First-principles data

We ran HSE on strontium platinum oxide (Sr2PtO3) (#71) and found that its calculated minimum direct band gap is 2.51 eV, its ρ is 7.62 g cm⁻³ and its energy relative to competing phases is -9 meV/atom.
When Li5 S4 Sb1 (#36) is calculated with HSE, the calculated minimum direct band gap is 2.00 eV, the calculated SOC-corrected band gap is 1.94 eV, the ρ is 2.58 g cm⁻³ and the energy relative to competing phases is 54 meV/atom.
When BiTaO4 (phase not stated) is measured, the band gap is 2.7 eV. When BiTaO4 (P-1) is measured, the band gap is 3.06 eV (powder, UV-vis diffuse reflectance). We ran HSE on BiTaO4 (C2/c) and found that its calculated minimum direct band gap is 4.40 eV and its calculated SOC-corrected band gap is 3.67 eV.
We ran r²SCAN on radium bismuth oxide (Ra3Bi2O6) (#63) and found that its calculated minimum direct band gap is 1.46 eV.
When Be3Al2Si5C8 (R3m) is calculated with DFT-LDA, the calculated minimum direct band gap is 2.53 eV.
When ordered ZrI1.5Br1.5 (#189) (no spin) is calculated with HSEsol, the calculated minimum direct band gap is 1.17 eV and the ρ is 4.43 g cm⁻³.
We ran HSE on SrIn2P2 (P63/mmc) and found that its calculated minimum direct band gap is 0.94 eV.
When barium calcium zinc phosphide (BaCaZnP2) (#36) is calculated with HSE, the calculated minimum direct band gap is 1.36 eV.
When thallium zinc fluoride (Tl5Zn2F13) (#139) is calculated with r²SCAN, the calculated minimum direct band gap is 1.44 eV.
When MgFeH4 (Cmcm) is calculated with HSE, the calculated minimum direct band gap is 3.09 eV.
When rubidium potassium aluminum phosphide (Rb2KAlP2) (#72) is calculated with HSE, the calculated minimum direct band gap is 1.64 eV.
Experimentally, AgI (wurtzite, P63mc) has a band gap of 2.8 eV (300 K). We ran HSE on silver iodide (AgI) (#194) and found that its calculated minimum direct band gap is 1.98 eV.
When strontium lutetium oxide (SrLu2O4) (#227) is calculated with HSE, the calculated minimum direct band gap is 5.18 eV.
We ran HSE on FeSbS (P21/c) and found that its calculated minimum direct band gap is 1.70 eV.
Experiment gives Y3CuSnS7 (P63) a density of 4.468 g/cm³ (hexagonal, calculated from X-ray cell). We ran r2SCANh on yttrium copper tin sulfide (Y3CuSnS7) (#173) and found that its calculated minimum direct band gap is 2.53 eV, its calculated SOC-corrected band gap is 2.52 eV, its ρ is 4.37 g cm⁻³ and its energy relative to competing phases is 10 meV/atom.
We ran r²SCAN on H2 P1 Rb1 (#11) and found that its calculated minimum direct band gap is 2.56 eV.